Crystal	Symmetry	observed	Method	Remark	Result
copper gallium aluminum oxide (CuGa$_{2}$AlO$_{5}$)	No. 156	-	DFT-LDA	doubtful: it includes the strain energy of another functional's geometry	formation energy -2.08 eV/atom
C$_{16}$H$_{14}$O$_{4}$S	No. 2	-	r²SCAN+rVV10	-	formation energy -0.21 eV/atom
lanthanum copper gold germanide (La$_{2}$Cu$_{4}$AuGe$_{3}$)	No. 115	-	r2SCAN meta-GGA	-	calculated band gap 0.00 eV
Bi$_{2}$O$_{2}$Te	No. 139	-	r²SCAN with spin–orbit coupling	The undoped crystal's own electrons and holes change the coefficient by 10 μV/K or more up to 10²⁰ per cm³ at 300 K, up to 10²⁰ at 600 K and up to 10²⁰ at 900 K, and the second set's often at heavier doping and lower temperature too. Those values, of which some even have their sign reversed, hang on the overlap, and on giving electrons and holes the same relaxation time. r2SCAN can close a real gap. HSE06 gives these bands a gap of 0.05 eV	undoped conductivity over relaxation time (300 K) 8.8 ×10¹⁸ per Ω m s; undoped conductivity over relaxation time (600 K) 15 ×10¹⁸ per Ω m s; undoped conductivity over relaxation time (900 K) 22 ×10¹⁸ per Ω m s
CaF2	Fm-3m	electronic permittivity 2.06, refractive index 1.434 (at 589 nm); CaF2 (Fm-3m): size of the birefringence 0.0025 (evaporated film, from columnar microstructure, optic axis normal to film)	HSE06 hybrid DFT	-	electronic permittivity 2.11; refractive index 1.45; birefringence 0.000; reflectance below the gap 0.034; electronic polarisability 2.60 Å³ per formula unit
CdSeO4	Pmn21	-	r2SCAN meta-GGA	-	elastic constant (C11) 123 GPa; elastic constant (C12) 48.3 GPa; elastic constant (C13) 57.9 GPa; elastic constant (C22) 74.9 GPa; elastic constant (C23) 27.3 GPa; elastic constant (C33) 88.7 GPa
lanthanum yttrium scandium oxide (La$_{3}$YSc$_{4}$O$_{12}$)	No. 6	-	r2SCAN meta-GGA	-	electron Frohlich coupling 3.36; electron polaron binding 245 meV; electron polaron mass 3.5 m_e; mean longitudinal polar phonon 70 meV
intermetallic CaPdSn	No. 62	-	r²SCAN+DMFT at 600 K with a fixed double counting, paramagnetic	-	paramagnet's gap by DMFT 0.0 eV; mass enhancement by DMFT 1.01; electronic heat capacity coefficient γ by DMFT, per formula unit 2.3 mJ/(mol K²); largest instantaneous local moment along one axis by DMFT 0.59 μB; paramagnet's largest lasting local moment along one axis by DMFT 0.01 μB
CaLaAgS2Se	Cmcm	-	MACE-MPA-0 (machine-learned potential)	-	bulk modulus 41 GPa
BaTiO$_{3}$/KTaO$_{3}$ heterojunction (substrate: Y$_{0.5}$Bi$_{0.5}$ScO$_{3}$(001))	-	-	a dielectric-dependent hybrid with spin–orbit coupling	this method failed a lab check: barrier for electrons	electron barrier from the first layer into the second 0.157 eV
rubidium bismuth plutonium oxide (Rb$_{4}$BiPu$_{3}$O$_{12}$)	No. 139	-	r2SCAN meta-GGA	-	mean electron effective mass 1.00 m_e
platinum bismuth selenide (PtBi$_{2}$Se)	No. 166	-	r²SCAN+rVV10	-	reflectance (450 nm) 67 %; reflectance (550 nm) 74 %; reflectance (633 nm) 69 %; reflectance (650 nm) 68 %
yttrium nickel silicide (YNi$_{6}$Si$_{4}$)	No. 187	-	r2SCAN meta-GGA	-	plasma energy 3.5 eV; root mean square Fermi speed 0.34 ×10⁶ m/s; states of both spins at Fermi level 0.52 per eV per atom; electron phonon coupling lambda 0.29; transport electron phonon coupling 0.30; phonon energy below which half of the transport coupling lies 22 meV
a-Zr$_{0.8}$Ba$_{0.2}$O$_{1.1}$N$_{0.47}$ on GaN	-	-	r²SCAN with hybrid band edges	a learned potential made the glass	hole barrier -0.146 eV
Cr (110)/CuAl2-structured Ta$_{2}$Si (101) interface	-	-	r²SCAN+rVV10	-	work of separation 4.54 J/m²; work of adhesion (at most twice the metal's surface energy) 4.54 J/m²; contact angle 63 degrees; spacing 1.98 Å
Er2BiTe	R-3m	-	MS-PBEl	-	net magnetic moment 1.31 μB/atom
scandium tungsten carbide (ScWC$_{2}$)	No. 194	-	r2SCAN meta-GGA	-	absorption of a small sphere in water (400 to 700 nm) 10 μm²/μm³; absorption of a small sphere in water (700 to 1350 nm) 7.5 μm²/μm³
NaNbO3	Pm-3m	-	r2SCAN meta-GGA	-	mean Bader charge (Na) 0.91 e; mean Bader charge (Nb) 2.92 e; mean Bader charge (O) -1.28 e
cesium rubidium tin bromide (Cs$_{2}$RbSn$_{2}$Br$_{7}$)	No. 139	-	r²SCAN+rVV10 shifted to the HSE06 gap	-	refractive index at 589 nm (across c) 2.56; refractive index at 589 nm (along c) 2.32
manganese iron silicide (Mn$_{3}$FeSi$_{4}$)	No. 146	-	r2SCAN meta-GGA	-	bulk modulus 191 GPa
Pu$_{3}$Rb$_{2}$AsO$_{12}$	No. 2	-	r²SCAN+U	-	mean Bader basin volume (Rb) 31.1 Å³; mean Bader basin volume (Pu) 14.5 Å³; mean Bader basin volume (As) 5.9 Å³; mean Bader basin volume (O) 16.2 Å³
rubidium bismuth zinc oxide (RbBiZnO$_{3}$)	No. 11	-	r2SCAN meta-GGA	-	distance to the next valence band 0.28 eV
zircon ThGeO$_{4}$	-	density 7.08 g/cm³ (zircon (β), directly measured density), bulk modulus 166 GPa (zircon, powder, 298 K, 3rd order Birch-Murnaghan fit, high-pressure X-ray diffraction)	r2SCAN meta-GGA	-	shear modulus 56.2 GPa; Young's modulus 152 GPa; Poisson ratio 0.35; density 7.09 g/cm³; hydrostatic bulk modulus 166 GPa; universal anisotropy index 2.7
silver gold sulfide (Ag$_{5}$Au$_{3}$S$_{4}$)	No. 1	-	HSE06 hybrid DFT	-	calculated band gap 1.87 eV